Calculated properties

r2SCAN+rVV10 gives tetragonal MgBr2 (I-42d) a formation enthalpy of -1.60 eV/atom. Experimentally, MgBr2 (P-3m1) has a formation enthalpy of -524.2 kJ/mol (powder, 298 K, solution calorimetry). PET-MAD-S 1.6 (machine-learned potential) gives orthorhombic CsBaI3 (Pnma) (remark: doubtful: a label or description may not fit the structure that was computed) a formation enthalpy of -2.14 eV/atom. PBE predicts that hexagonal NaBaBi (P6_3mc) has a formation enthalpy of -0.75 eV/atom. r2SCAN+D4 gives Nb2NF7 (Ima2) a formation enthalpy of -2.97 eV/atom. r2SCAN gives rhombohedral K2BiTaO6 (R-3m) a formation enthalpy of -2.07 eV/atom. r2SCAN predicts that orthorhombic NpSeS (Cmcm) has a formation enthalpy of -1.82 eV/atom. r2SCAN+rVV10 predicts that tetragonal CuAl2Cl7 (P-42_1m) has a formation enthalpy of -1.55 eV/atom. r2SCAN+rVV10 gives trigonal NaLaSnI3Br3 (P3) a formation enthalpy of -1.46 eV/atom. r2SCAN+rVV10 gives tetragonal Cs2UO4 (I4/mmm) a formation enthalpy of -2.89 eV/atom. In the lab, it shows a formation enthalpy of -461 kcal/mol (298 K). r2SCAN gives PtRh (R-3m) a formation enthalpy of 0.00 eV/atom. r2SCAN predicts that Be3ZnPo4 (R3m) has a formation enthalpy of -0.16 eV/atom. r2SCAN predicts that trigonal RuNbN2 (P-3m1) has a formation enthalpy of -0.14 eV/atom. PBE predicts that hexagonal AlWC2 (P-6m2) has a formation enthalpy of 0.16 eV/atom. PBE gives HfMo3N4 (P-3m1) a formation enthalpy of -0.59 eV/atom. r2SCAN gives cubic TiNi2B (Fm-3m) a formation enthalpy of -0.15 eV/atom. r2SCAN gives tetragonal NaMn2Ge2 (I4/mmm) a formation enthalpy of -0.17 eV/atom. r2SCAN+rVV10 predicts that anti-Th3P4-type La4Sb3 has a formation enthalpy of -1.34 eV/atom. Measurements on La4Sb3 (I-43d) find a formation enthalpy of -832.1 kJ/mol (300 K, direct-reaction isoperibol calorimetry). r2SCAN gives ferroelectric orthorhombic ZrO2 a formation enthalpy of -3.73 eV/atom. Experimentally, ZrO2 (monoclinic, P21/c) has a formation enthalpy of -261.5 kcal/mol (298 K). r2SCAN gives tetragonal Na2LiTl2 (I4/mmm) a formation enthalpy of -0.16 eV/atom. r2SCAN gives monoclinic NaPr2OsO6 (P2_1/c) a formation enthalpy of -2.61 eV/atom. r2SCAN gives monoclinic AgAuP3 (C2/m) a formation enthalpy of -0.11 eV/atom. r2SCAN gives orthorhombic ReRuOs2 (Pmm2) a formation enthalpy of -0.07 eV/atom. PBEsol gives hexagonal VTaC2 (P-6m2) a formation enthalpy of -0.37 eV/atom. r2SCAN+U predicts that tetragonal Cs2KMnF6 (I4/mmm) has a formation enthalpy of -3.02 eV/atom.